formula & method & unit cell volume \\
\hline
HgBa2Ca2Cu3O8 (HBCCO-1223, P4/mmm, 16 atoms per cell, 298 K, partly Tl-substituted, excess oxygen, neutron diffraction) & experiment & 234.4 Å³, or 14.65 Å³ per atom \\
CHNS (P-1, Z = 12, 173 K, diffraction) & experiment & 650.1 Å³, or 13.54 Å³ per atom \\
UCo (I213, Z = 8) & experiment & 257 Å³, or 16.06 Å³ per atom \\
BaPd2 (C15 Cu2Mg type, Fd-3m, 24 atoms per cell) & experiment & 503 Å³, or 20.96 Å³ per atom \\